- ordered Cd0.4Hg0.6S0.4Te0.6 in #44, at a pressure of 6 GPa: GGA-PBEsol average volume per atom 23 Å^3/atom
- Ba2ZnPN in P21/m: r2SCAN+rVV10 conduction-band effective mass at 11° from [101] 0.54 mₑ, electron effective mass me* along the b direction 0.57 mₑ, conduction-band effective mass at 4° from [10−1] 2.0 mₑ
- MnRu3Al2 in Cmmm: r2SCAN meta-GGA unscreened Drude plasma energy 4.62 eV, smallest eigenvalue of the unscreened plasma frequency tensor 3.53 eV, lowest plasmon energy ħω_pl 20.08 eV, total solar absorptance of an opaque surface 41 %, daylight transmittance of a 10 nm film 29 %, bandwidth of hyperbolic dispersion 0.00 eV
- Hf3N4 in R-3m: r2SCAN meta-GGA average volume per atom 12 Å^3/atom; vs experimental value: Hf3N4 (I-43d): volume 10.75 Å³/atom (diffraction)
- CoIrLa in #12: r2SCAN + SOC La orbital magnetic moment (spin quantization axis along b) -0.002 μ_B, Co orbital magnetic moment (spin quantization axis along b) 0.093 μ_B
- CdSc3Zn2 in #123: HSEsol DOS within ~0.2 eV of EF 0.625 states/eV per atom
- zincblende HgSe in #216, under biaxial strain of -1% in the (110) plane: r2SCAN meta-GGA minimum optical phonon frequency ω_min at the Γ point (imaginary modes negative) 117.0 cm^-1
- calcite-type AlBO3 in R-3c, at 300 K: r2SCAN meta-GGA median phonon MFP for thermal transport 37 nm, median vg (heat carriers) 5.8 km/s, median lifetime of heat-carrying phonons 6.5 ps
- LiO2Tl3 in #12: r2SCAN+rVV10 E_form -1.0 eV/atom
- Tb5NiPb3 in P63/mcm: r2SCAN meta-GGA unscreened Drude plasma energy 2.13 eV, smallest eigenvalue of the unscreened plasma frequency tensor 1.64 eV, lowest plasmon energy ħω_pl 13.42 eV, total solar absorptance of an opaque surface 49 %, daylight transmittance of a 10 nm film 29 %, bandwidth of hyperbolic dispersion 0.00 eV
- B4C in #8, F atom occupying a C lattice site, Wyckoff site 2a, x = 0.82, y = 0, z = 0.7: HSE06 hybrid DFT (+/-) thermodynamic transition level above the valence band edge 1.84 eV, (+/-) thermodynamic transition level below the conduction band edge 1.95 eV
- HfTiAl5Si in Pmm2: r2SCAN meta-GGA rigidity modulus 103 GPa, E 241 GPa
- 10H-SiC in P3m1, C vacancy, site 1a at 0 0 0.48: r2SCAN with HSE06 band edges number of unpaired electrons in the +2 charge state 0.00, number of unpaired electrons in the +1 charge state 1, number of unpaired electrons in the 0 charge state 0.00, number of unpaired electrons in the -1 charge state 1, number of unpaired electrons in the -2 charge state 0.00
- Au6GaSb2 in #12: r2SCAN meta-GGA average Bader charge of Au -0.32 e, average Bader charge of Ga 0.74 e, average Bader charge of Sb 0.59 e
- Mn5Si in #65: r2SCAN meta-GGA real part ε1 of the complex permittivity for 633 nm light 3.9, imaginary permittivity ε″ at 633 nm 21
- La4Te3S4 in C2/m: HSE06 hybrid DFT calculated bandgap 2.4 eV
- Ca2MgNSb in #123: r2SCAN meta-GGA electric field gradient (EFG) Vzz at nitrogen nuclei 3.65 ×10²¹ V/m², quadrupole asymmetry parameter for nitrogen 0.00, magnitude of CQ(N) 1.81 MHz, highest N NQR frequency 1.35 MHz
- AgCu2MnSe4 in I-42m: r2SCAN meta-GGA (remark: without LO-TO splitting) top zone-centre optical mode 264 cm^-1
- BeSe in #129, [100] axis strained uniaxially by +0.5%: HSE06+D3 (remark: without LO-TO splitting) top zone-centre optical mode 631 cm^-1; vs experimental value: BeSe (F-43m): highest zone-centre phonon 501 cm⁻¹ (film, Raman scattering)
- AgBaFPo in #129: r2SCAN+rVV10 electric field gradient (EFG) Vzz at polonium nuclei 16.9 ×10²¹ V/m², quadrupole asymmetry parameter for polonium 0.00, electric field gradient (EFG) Vzz at fluorine nuclei -0.66 ×10²¹ V/m², quadrupole asymmetry parameter for fluorine 0.00
- Ti2Sn3O10 in Cmm2, electrons: r2SCAN + SOC thermopower at 300 K for a doping level of 1e+18 cm⁻³ -542 μV K⁻¹, thermopower at 300 K for a doping level of 1e+19 cm⁻³ -345 μV K⁻¹, thermopower at 300 K for a doping level of 1e+20 cm⁻³ -159 μV K⁻¹, thermopower at 300 K for a doping level of 1e+21 cm⁻³ -39 μV K⁻¹
- N3O9Sc in #14: r2SCAN+rVV10 shifted to the HSE06 gap real part of the refractive index for E ∥ b at 589 nm 1.75, n at 589 nm along the indicatrix axis 40° from the crystallographic c axis 1.78, 589 nm refractive index along an indicatrix axis inclined at 46° to a 1.87
- interface of GaP0.75As0.25 with AlP0.125As0.875 grown on GaAs(001): HSE06 + SOC CBO (AlP0.125As0.875 relative to GaP0.75As0.25) -0.102 eV, VBO (GaP0.75As0.25 relative to AlP0.125As0.875) 0.426 eV, calculated bandgap of GaP0.75As0.25 1.65 eV, calculated bandgap of AlP0.125As0.875 1.97 eV
- AgMnO2 in #12, at T = 300 K: r2SCAN+U κL along a 8.9 W/(m·K), κL along b 34 W/(m·K), c-axis phonon thermal conductivity kph 26 W/(m·K)